How well do first-principles methods describe LiNO3 (R-3c)?

Formation energy
- calculated, LAK: -1.053 eV/atom
- calculated, PBE0: -0.951 eV/atom
- calculated, DFT (PBEsol): -1.103 eV/atom
- calculated, vdW-DF3-opt2: -1.124 eV/atom
- calculated, PET-MAD (a learned potential that was trained on r2SCAN), at its own relaxed structure and not DFT's: -1.032 eV/atom
- calculated, PET-OMat (a learned potential that was trained on PBE), at its own relaxed structure and not DFT's: -0.973 eV/atom
- calculated, HSE06 hybrid DFT: -0.95 eV/atom
- calculated, PBE+D3: -1.034 eV/atom
- calculated, DFT-LDA: -1.345 eV/atom
- calculated, BLYP: -0.912 eV/atom
- calculated, RPA@r2SCAN: -0.949 eV/atom
- calculated, PET-OMATPES (a learned potential that was trained on r2SCAN), at its own relaxed structure and not DFT's: -0.992 eV/atom
- calculated, DFT (PBE): -0.973 eV/atom
- calculated, rev-vdW-DF2: -1.086 eV/atom
- lab: -483.1 kJ/mol, or -1.001 eV/atom (formation enthalpy, 298 K)
- lab: -115.47 kcal/mol, or -1.0015 eV/atom (formation enthalpy, 298 K)
- lab: -481.58 kJ/mol, or -0.99825 eV/atom (formation enthalpy, 298 K)

Bulk modulus
- calculated, HSE06 hybrid DFT: 41 GPa
- calculated, MACE-MPA-0 (machine-learned potential): 43.06 GPa
- calculated, SevenNet-0 (machine-learned potential): 39.5 GPa
- calculated, r2SCAN meta-GGA: 46 GPa
- calculated, DFT (PBEsol): 43.81 GPa
- calculated, r2SCAN+rVV10: 51 GPa
- calculated, DFT-LDA: 57.11 GPa
- calculated, PET-OMAD-S (machine-learned potential): 43.08 GPa
- lab: 40 GPa

Lattice constant a
- calculated, r2SCAN+rVV10: 4.648 Å
- calculated, HSE06 hybrid DFT: 4.695 Å
- calculated, PBE0: 4.694 Å
- calculated, DFT (PBE): 4.754 Å
- calculated, DFT-LDA: 4.59 Å
- calculated, rVV10: 4.696 Å
- calculated, B3LYP: 4.722 Å
- calculated, r2SCAN meta-GGA: 4.676 Å
- calculated, SCAN: 4.662 Å
- calculated, DFT (PBEsol): 4.688 Å
- calculated, AM05: 4.734 Å
- calculated, LAK: 4.673 Å
- calculated, MS2: 4.679 Å
- calculated, vdW-DF-cx: 4.715 Å
- lab: 4.692 Å
- lab: 4.68 Å (G0_1 type)

Highest zone-center phonon (calculated without LO-TO splitting)
- calculated, r2SCAN meta-GGA: 1406 cm⁻¹
- calculated, r2SCANh: 1443 cm⁻¹
- calculated, MACE-MPA-0 (machine-learned potential): 1327 cm⁻¹
- calculated, SevenNet-l3i5 (machine-learned potential): 1351 cm⁻¹
- calculated, DFT (PBEsol): 1410 cm⁻¹
- calculated, r2SCAN+rVV10: 1407 cm⁻¹
- calculated, vdW-DF2: 1220 cm⁻¹
- calculated, DFT (PBE): 1367 cm⁻¹
- calculated, PBEsol+U: 1385 cm⁻¹
- calculated, PET-OMAD-S (machine-learned potential): 1384 cm⁻¹
- calculated, HSEsol: 1493 cm⁻¹
- calculated, HSE06 hybrid DFT: 1467 cm⁻¹
- lab: 1385 cm⁻¹ (single crystal, polarized Raman spectroscopy)

Lattice constant c
- calculated, vdW-DF3-opt2: 14.89 Å
- calculated, DFT-LDA: 14.32 Å
- calculated, MS2: 15.03 Å
- calculated, LAK: 14.93 Å
- calculated, r2SCANh: 14.95 Å
- calculated, PBE0: 15.25 Å
- calculated, HSE06 hybrid DFT: 15.28 Å
- calculated, HSEsol: 14.9 Å
- calculated, DFT (PBE): 15.39 Å
- calculated, rev-vdW-DF2: 15 Å
- calculated, PBE+D3: 15.1 Å
- calculated, BEEF-vdW: 15.67 Å
- calculated, r2SCAN meta-GGA: 14.96 Å
- calculated, DFT (PBEsol): 14.89 Å
- lab: 15.206 Å (calcite type (NaNO3 structure), hexagonal cell, 293 K)
- lab: 15.215 Å (single crystal, single-crystal X-ray diffraction)
- lab: 15.23 Å (G0_1 type)
- lab: 15.22 Å

Heat capacity at 300 K
- calculated, DFT (PBEsol): 84.45 J/(K mol LiNO3)
- calculated, PET-OMAD-S (machine-learned potential): 83.55 J/(K mol LiNO3)
- calculated, PBEsol, quasi-harmonic to first order, at constant pressure, with the electrons' part, if any: 87 J/(K mol LiNO3)
- lab: 80.12 J/(mol K) (heat capacity, 298.15 K)
- lab: 83.3 J/(mol K) (heat capacity, 298 K)

Lattice thermal conductivity at 300 K
- calculated, Boltzmann equation in r2SCAN+rVV10: 3.58 W/(m K)
- lab: 1.37 W/(m K) (thermal conductivity, solid)
- lab: 1.35 W/(m K) (thermal conductivity)

Entropy at 300 K
- calculated, DFT (PBEsol): 83.85 J/(K mol LiNO3)
- calculated, PET-OMAD-S (machine-learned potential): 82.2 J/(K mol LiNO3)
- lab: 90 J/(mol K) (standard entropy, 298 K)

Density
- calculated, HSE06 hybrid DFT: 2.36 g/cm³
- calculated, DFT-LDA: 2.629 g/cm³
- calculated, DFT (PBE): 2.28 g/cm³
- calculated, rev-vdW-DF2: 2.39 g/cm³
- calculated, r2SCAN+rVV10: 2.48 g/cm³
- calculated, r2SCAN meta-GGA: 2.42 g/cm³
- calculated, r2SCANh: 2.44 g/cm³
- calculated, DFT (PBEsol): 2.424 g/cm³
- lab: 2.38 g/cm³ (given as specific gravity)